Calculated properties

We ran HSE06 on ordered ZnSe0.2S0.8 in I-4 and found that its calculated band gap is 3.21 eV.
When K2SnAsO in P21/m is calculated with r2SCAN+rVV10, the formation energy is -0.99 eV/atom.
As measured, unstrained ZrS (P4/nmm) has a volume of 19.88 Å³/atom (diffraction). We ran rSCAN on ZrS in P4/nmm (biaxial ε_∥ = -0.8%, (110) plane) and found that its volume is 17.7 Å³/atom.
We ran r2SCAN on YZrGa in I4/mmm and found that its states at the Fermi level per eV per atom of its element (Y 4d) is 0.82, its states at the Fermi level per eV per atom of its element (Zr 4d) is 1.18, its states at the Fermi level per eV per atom of its element (Ga 4s) is 0.022 and its states at the Fermi level per eV per atom of its element (Ga 4p) is 0.25.
We ran r2SCAN on an Au2Be(101) slab in Pnnm and found that its work function is 4.92 eV.
When Cu8Ge2Si in Immm is calculated with r2SCAN, the interband ε2 (0.5 eV) is 74, the interband ε2 (0.75 eV) is 56, the interband ε2 (1 eV) is 42, the interband ε2 (1.25 eV) is 24, the interband ε2 (1.5 eV) is 14 and the interband ε2 (2 eV) is 8.0.
We ran r2SCAN+rVV10 on C8H18N2O4 in P-1 and found that its bulk over shear modulus is 2.06, its longitudinal sound speed is 4.50 km/s, its transverse sound speed is 2.44 km/s, its mean sound speed is 2.73 km/s, its Debye temperature is 412 K and its minimum lattice thermal conductivity is 1.3 W/(m K).
We ran r2SCAN+U on MnGa2TeO8 in Cmmm and found that its mean spins with what they induce (Mn) is 3 μB.
We ran PBEsol on Sc3Ru2Al in P4/mmm and found that its lowest optical phonon at the zone centre (negative if imaginary) is 110.3 cm⁻¹.
We ran r2SCAN on TlAcTeO6 in P-31c and found that its electrons per atom (filled shells, O 2p) is 4.9 and its band centre from the valence band top (filled shells, O 2p) is -2.00 eV.
When a freestanding sheet of RhTeBr in P3m1 (2-layer stack) is calculated with r2SCAN (remark: doubtful), the surface ionization energy is 4.72 eV.
We ran r2SCAN on TaZn7 in Fm-3m and found that its volume is 14.8 Å³/atom.
When the F-C pair (FO–CAl) in alpha-Al2O3 is calculated with r2SCAN (remark: C_Al–F_O(-3) has rearranged away from the named sites; C_Al–F_O can rearrange into a lower defect), the transition level above valence band (0/-3) is 4.58 eV.
When Magnéli phase V5O9 in P-1 is calculated with r2SCAN+U, the rms displacement at 298 K (V, a) is 0.065 Å, the rms displacement at 298 K (V, b) is 0.061 Å, the rms displacement at 298 K (V, c) is 0.061 Å, the rms displacement at 298 K (O, a) is 0.075 Å, the rms displacement at 298 K (O, b) is 0.074 Å and the rms displacement at 298 K (O, c) is 0.074 Å.
We ran HSE06 on RbBF4 in Cmcm and found that its calculated band gap is 9.77 eV.
When C11H10F2O2 in P-1 is calculated with HSE06, the calculated least direct gap is 3.36 eV and the calculated band gap with spin-orbit coupling is 3.30 eV.
We ran r2SCAN+rVV10 on K3GdP2S8 in P21 and found that its electrons per atom (filled shells, S 3p) is 4.7 and its band centre from the valence band top (filled shells, S 3p) is -2.22 eV.
We ran LDA on Ba2SrIn3Ge3H3 in R3 (remark: doubtful: it includes the strain energy of another functional's geometry) and found that its formation energy is -0.51 eV/atom.
We ran r2SCAN with HSE06 band edges on F vacancy in Ba3Al2F12 in Pnnm (site 4g at 0.04 0.86 0) and found that its unpaired electrons (charge +1) is 0.00, its unpaired electrons (charge 0) is 1 and its unpaired electrons (charge -1) is 0.00.
We ran r2SCAN+rVV10 with HSE06 band edges on antisite Sb on the Al sublattice (SbAl) in ordered Ga0.2Al0.8Sb in Imm2 (4d position, fractional coordinates 0, 0.4, 0.0) and found that its transition level above valence band (+2/+1) is 0.43 eV, its transition level below conduction band (+2/+1) is 1.17 eV, its transition level above valence band (+1/0) is 0.86 eV, its transition level below conduction band (+1/0) is 0.74 eV, its transition level above valence band (0/-1) is 1.51 eV and its transition level below conduction band (0/-1) is 0.09 eV.
We ran r2SCAN on Na3Ag2SbO6 in C2/m and found that its formation energy is -1.25 eV/atom.
We ran r2SCAN on V5Cu4Si4 in I4/m and found that its nearest neighbours (Cu–Si) is 2.28 Å and its nearest neighbours (V–Si) is 2.44 Å.
When Y2NiRh2 in Immm is calculated with r2SCAN, the permittivity at 633 nm (ε1) is 1.3 and the permittivity at 633 nm (ε2) is 24.
When Ba4NiO5 in Immm is calculated with r2SCAN+U, the net magnetic moment is 0.00 μB/atom.